First-principles data

| Compound | Symmetry | Case | Theory | Remark | Result | experimental value |
|---|---|---|---|---|---|---|
| BiTe2Br4 | P-1 | - | r2SCAN+rVV10 shifted to the HSE06 gap | - | theoretical onset above band gap 0.01 eV; onset of direct absorption at 10 per μm 1.53 eV; direct absorption at 589 nm 10 per μm; efficiency of an ideal solar cell 0.5 μm thick by direct absorption 32.7 % | - |
| Cu2CdSnTe2S2 | Fmm2 | Va_Cd, optimal growth conditions for forming the defect | r2SCAN+rVV10 with HSE06 band edges | - | formation energy with Fermi level in mid gap 0.89 eV | - |
| FeCo2Ni | I-4m2 | - | PBEsol | - | magnetocrystalline anisotropy per volume (positive for an easy axis) 0.532 MJ/m³; orbital moment of the most magnetic element 0.049 μB; Poisson's ratio (Hill average) 0.297; longitudinal speed of sound in a polycrystal 6.403 km/s; transverse speed of sound in a polycrystal 3.439 km/s; elastic Debye temperature 521.0 K | - |
| MgLu2TiO6 | R-3 | (11-20) facet, 8.1 Å thick film | HISS | doubtful: it includes the strain energy of another functional's geometry | surface energy 1.23 J/m2 | - |
| V5Pd | P4/mmm | - | HSE06 | - | lowest optical phonon at the zone centre (negative if imaginary) -60.28 cm⁻¹ | - |
| CaCuF4 | Pnc2 | - | r2SCAN | - | volume 12.5 Å³/atom | CaCuF4 (I4/mcm): volume = 12.43 Å³/atom (diffraction) |
| Cs2RbMnO4 | Imm2 | parallel spins | TASK | - | net magnetic moment 0.25 μB/atom | - |
| GaUCl6 | C2/m | - | r2SCAN+rVV10 | - | formation energy -1.70 eV/atom | - |
| Cs2PaUS6 | Fm-3m | - | r2SCAN+rVV10 | - | electrons per atom (filled shells, U 5f) 2.8; band centre from the valence band top (filled shells, U 5f) -1.03 eV; electrons per atom (filled shells, S 3p) 4.5; band centre from the valence band top (filled shells, S 3p) -1.91 eV | - |
| CsSnI3 | I4/mcm | - | r2SCAN | without LO-TO splitting | highest zone-center phonon frequency 114 cm-1 | - |
| Nb4BeC2 | Cmcm | - | r2SCAN with the coupling to phonons | - | Sommerfeld coefficient γ in r2SCAN, with any correction for spin-orbit coupling 7.77 mJ/(mol K²) | - |
| HfSiC2 | P3m1 | -1% [0001] uniaxial strain | PBEsol | - | volume 13.0 Å³/atom | - |